Simulation summary

P-phase NaNbO3 [Pbcm] by revPBE -> ΔH_f -2.37 eV atom⁻¹ [observed: formation enthalpy = -1299 kJ/mol (orthorhombic perovskite, powder, 298 K, oxide melt solution calorimetry with thermochemical cycle)]
Mn2TiS6 [C2/m, monoclinic] by r²SCAN+rVV10 -> ΔH_f -1.02 eV atom⁻¹
Pt2SnO6 [P-31m] by r²SCAN+rVV10 -> ΔH_f -0.98 eV atom⁻¹
Au7AgCoSn3 [Imm2] by DFT-PBEsol -> ΔH_f -0.01 eV atom⁻¹